* tetragonal intermetallic LaIr2Sn2 (I4/mmm): HSE DOS within ~0.2 eV of EF 0.293 states/eV per atom, polycrystalline shear modulus in the Voigt-Reuss-Hill approximation 64.24 GPa, polycrystalline Young's modulus (Hill) 164.8 GPa, elastic constant C11 197.5 GPa, elastic constant C12 98.11 GPa, elastic constant C13 86.43 GPa
* orthorhombic Cs2PtBr2Cl2 (Pmm2): HSE calculated minimum direct band gap 3.29 eV, calculated SOC-corrected band gap 3.00 eV, calculated direct band gap with SOC 3.00 eV
* monoclinic CdHF3 (P21/c): r²SCAN hole effective mass at 22 degrees from the direction perpendicular to the bc plane 8.7 mₑ, effective mass of holes in the b direction 11 mₑ, hole effective mass mh* at 3° to the [10−1] axis 20 mₑ
* DyRh4B4 (P42/nmc): r²SCAN free-carrier plasma frequency 3.75 eV, rms electron group velocity at EF 3.60 ×10⁵ m/s, product of electrical resistivity ρ and carrier mean free path λ 13.8 ×10⁻¹⁶ Ω m², minimum plasma energy ħω_p 3.17 eV, ωp,max 4.00 eV, best-axis ρλ 12.6 ×10⁻¹⁶ Ω m²
* tetragonal cesium palladium cadmium bromide (Cs2PdCdBr6) (I4/mmm): LDA calculated minimum direct band gap 1.033 eV
* rhombohedral aluminum sulfide (Al7S10) (R32), (10-10) slab, terminated by S (out of Al3S) over half a layer of S, Al (out of AlS), AlS2, S, S (out of AlS), half a layer of S, 3 Al (out of Al3S) and S: r²SCAN surface energy σ 0.31 J m-2
* monoclinic tungsten manganese silicide (W4MnSi2) (C2/m): r²SCAN volumetric mass density 14.00 g/cm3, energy above the convex hull of competing phases 202 meV atom⁻¹, E_coh per atom 6.33 eV atom⁻¹, DOS at the Fermi level 0.44 per eV per atom
* tetragonal barium strontium indium oxide (Ba2SrIn2O6) (I4/mmm): r²SCAN lattice vibrational free energy at 50 K 45 meV atom⁻¹, lattice vibrational free energy at 100 K 42 meV atom⁻¹, lattice vibrational free energy at 200 K 26 meV atom⁻¹, lattice vibrational free energy at 298 K 1 meV atom⁻¹, lattice vibrational free energy at 600 K -116 meV atom⁻¹, lattice vibrational free energy at 1000 K -328 meV atom⁻¹
* tetragonal intermetallic Y3Ga2 (P4/mbm): r²SCAN interband part of Im ε(ω) at a photon energy of 0.5 eV 49, interband part of Im ε(ω) at a photon energy of 0.75 eV 43, interband part of Im ε(ω) at a photon energy of 1 eV 40, interband part of Im ε(ω) at a photon energy of 1.25 eV 31, interband part of Im ε(ω) at a photon energy of 1.5 eV 29, interband part of Im ε(ω) at a photon energy of 2 eV 11
* orthorhombic Ba5In4Te4S7 (Imm2): GGA-PBE atomic volume 32.8 A^3/atom [expt.: volume 31.43 Å³/atom (293 K, diffraction)]
* NiPd3As2 (Ibam): r²SCAN abs(CQ) for As 56.3 MHz, highest nuclear quadrupole resonance frequency of arsenic 28.2 MHz
* PdPt2Ga2 (C2/m): r²SCAN electric field gradient Vzz at Pd 4.66 ×10²¹ V/m², abs(CQ) for Pd 74.4 MHz, highest nuclear quadrupole resonance frequency of palladium 22.2 MHz, electric field gradient Vzz at Ga -4.59 ×10²¹ V/m², asymmetry parameter of the electric field gradient at Ga 0.82
* monoclinic Sb(SeO3)F (P21/m): r2SCAN+rVV10 electric field gradient Vzz at F 13.2 ×10²¹ V/m², asymmetry parameter of the electric field gradient at F 0.00
* PrB6(111) deposited on Ba3P2O8(0001): r2SCAN+rVV10 (remark: this method failed a lab check: work of separation) work per unit area to separate the interface into two free surfaces 0.648 J m-2
* tetragonal intermetallic Mg3NiAu4 (P4/mmm): r²SCAN Ni-3d N(EF) per eV per Ni atom 1.22, Au-5d N(EF) per eV per Au atom 0.060
* Bi2CdO2Se2 (P42/nmc): r²SCAN minimum Bi–O interatomic distance 2.32 Å, minimum Cd–Se interatomic distance 2.66 Å
* C14 Laves phase ScRe2: r²SCAN total DOS at the Fermi energy calculated with SOC 0.64 per eV per atom
* GdPdAl (Pnma): r²SCAN atomic volume 20.1 A^3/atom
* monoclinic YOsGeSi (P21/m): r²SCAN average Bader volume per Y atom 15.8 Å^3, average Bader volume per Os atom 23.8 Å^3, average Bader volume per Ge atom 24.0 Å^3, average Bader volume per Si atom 10.4 Å^3
* trigonal InNHCl (P-3m1): HSE06+D3 magnetic moment 0.00 Bohr magnetons per atom
* Co2VGe (Fm-3m): r²SCAN magnetic moment 0.75 Bohr magnetons per atom
* cubic ordered Ga0.25Al0.75N (P-43m), aluminum-site silicon (SiAl): DD-RSH-CAM E(+1/0) - E_VBM 5.39 eV, E_CBM - E(+1/0) 0.10 eV
* tetragonal BaLaSe2F (P4/nmm): r2SCAN+rVV10 me* 0.47 mₑ
* tetragonal intermetallic Mn4Co3Ni (P4/mmm): LDA DOS within ~0.2 eV of EF 0.812 states/eV per atom, spin polarization near EF 66.65 %, largest local magnetic moment (spin contribution) 3.405 μ_B